Calculated properties

InNaK2Cl6 (P21/c)
functional: r²SCAN with spin–orbit coupling
band gap Eg including spin-orbit coupling (r2SCAN): 4.31 eV

C13H9N5O2 (P-1)
functional: r²SCAN with spin–orbit coupling
band gap Eg including spin-orbit coupling (r2SCAN): 2.21 eV

LiK2AsBr6 (R-3)
functional: r²SCAN with spin–orbit coupling
band gap Eg including spin-orbit coupling (r2SCAN): 2.78 eV

RhInF6 (C2/m)
functional: r²SCAN with spin–orbit coupling
band gap Eg including spin-orbit coupling (r2SCAN): 2.15 eV

Tl2Zr3OF12 (R-3m)
functional: r²SCAN with spin–orbit coupling
band gap Eg including spin-orbit coupling (r2SCAN): 4.74 eV

SeS (Fddd)
functional: r²SCAN with spin–orbit coupling
band gap Eg including spin-orbit coupling (r2SCAN): 1.32 eV

CaAt2 (P-3m1)
functional: r²SCAN with spin–orbit coupling
band gap Eg including spin-orbit coupling (r2SCAN): 2.66 eV

Sn4Zn3CaO12 (Im-3)
functional: r²SCAN with spin–orbit coupling
band gap Eg including spin-orbit coupling (r2SCAN): 2.02 eV

C12H16AgClN4O6 (P-421c)
functional: r²SCAN with spin–orbit coupling
band gap Eg including spin-orbit coupling (r2SCAN): 5.27 eV

ZnBi2F8 (C2/m)
functional: r²SCAN with spin–orbit coupling
band gap Eg including spin-orbit coupling (r2SCAN): 4.33 eV

Tl4GeSiS6 (P1)
functional: r²SCAN with spin–orbit coupling
band gap Eg including spin-orbit coupling (r2SCAN): 1.88 eV

SnPb2F8 (C2/m)
functional: r²SCAN with spin–orbit coupling
band gap Eg including spin-orbit coupling (r2SCAN): 4.43 eV

CuAgBa2S2F2 (P-4m2)
functional: r²SCAN with spin–orbit coupling
band gap Eg including spin-orbit coupling (r2SCAN): 1.90 eV

GaBaAs (Cm)
functional: r²SCAN with spin–orbit coupling
band gap Eg including spin-orbit coupling (r2SCAN): 0.36 eV

C3H12GaP (P21/m)
functional: r²SCAN with spin–orbit coupling
band gap Eg including spin-orbit coupling (r2SCAN): 5.35 eV

LiGeF3 (R-3)
functional: r²SCAN with spin–orbit coupling
band gap Eg including spin-orbit coupling (r2SCAN): 3.81 eV

SrHI2 (C2/m)
functional: r²SCAN with spin–orbit coupling
band gap Eg including spin-orbit coupling (r2SCAN): 4.08 eV

ThBa3S7 (Imm2)
functional: r²SCAN with spin–orbit coupling
band gap Eg including spin-orbit coupling (r2SCAN): 2.12 eV

AuAsF6 (C2/c)
functional: r²SCAN with spin–orbit coupling
band gap Eg including spin-orbit coupling (r2SCAN): 1.90 eV

ZrF4·3H2O (P-1)
functional: r²SCAN with spin–orbit coupling
band gap Eg including spin-orbit coupling (r2SCAN): 6.19 eV

Zn2NCl (I-42d)
functional: r²SCAN with spin–orbit coupling
band gap Eg including spin-orbit coupling (r2SCAN): 2.23 eV
experimental value: Zn2NCl (Pna21): band gap 3.21 eV

K3Br2Cl (P-3m1)
functional: r²SCAN with spin–orbit coupling
band gap Eg including spin-orbit coupling (r2SCAN): 5.08 eV

YbLa2S4 (I-42d)
functional: r²SCAN with spin–orbit coupling
band gap Eg including spin-orbit coupling (r2SCAN): 0.12 eV

CdCe2N2Se2 (P42/nmc)
functional: r²SCAN with spin–orbit coupling
band gap Eg including spin-orbit coupling (r2SCAN): 0.94 eV